{"compound": "CuKH3", "space_group": "P6_3/mmc", "method": "GGA-PBEsol", "formation energy [eV atom⁻¹]": -0.07}
{"compound": "ZnCa2S3", "space_group": "P-3m1", "method": "BLYP", "formation energy [eV atom⁻¹]": -1.64}
{"compound": "ZnCu2GeS2Se2", "space_group": "Fmm2", "observed": "ZnCu2GeS2Se2 (alloy, I-4): band gap 1.69 eV (film, external quantum efficiency edge)", "method": "B3LYP", "calculated min. direct gap [eV]": 1.272}
{"compound": "IrLaCN", "space_group": "P4/nmm", "method": "r²SCAN", "density of states at the Fermi level with spin-orbit coupling [per eV per atom]": 0.26, "SOC-corrected cohesive energy [eV atom⁻¹]": 6.26}
{"compound": "CaIr2O6", "space_group": "P-31m", "method": "r²SCAN", "bulk-to-shear modulus ratio": 2.33, "longitudinal sound velocity [km s⁻¹]": 4.85, "transverse elastic wave velocity vt [km s⁻¹]": 2.53, "vm [km s⁻¹]": 2.83, "TD [K]": 360, "minimum phonon thermal conductivity [W/m·K]": 1.0}
{"compound": "SnBa3P3", "space_group": "P2_1/c", "system": "Ge_{P} center, 4e site at (0.34, 0.03, 0.08), most favorable growth conditions for the defect", "method": "r2SCAN+rVV10 with HSE06 band edges", "remark": "further charges may be stable", "formation energy with the Fermi level at midgap [eV]": 0.91}
{"compound": "Co2As", "space_group": "Amm2", "method": "r²SCAN", "elastic modulus c44 [GPa]": 64.5, "elastic modulus c55 [GPa]": 73.8, "elastic modulus c66 [GPa]": 68.2}
{"compound": "MgSrSF2", "space_group": "P4mm", "method": "r²SCAN", "high-frequency dielectric constant ε∞": 3.06, "ionic contribution to the dielectric constant": 4.49, "refractive index": 1.75, "linear birefringence": 0.107, "sub-bandgap reflectance": 0.074, "clamped-ion polarisability [Å³ per formula unit]": 8.48}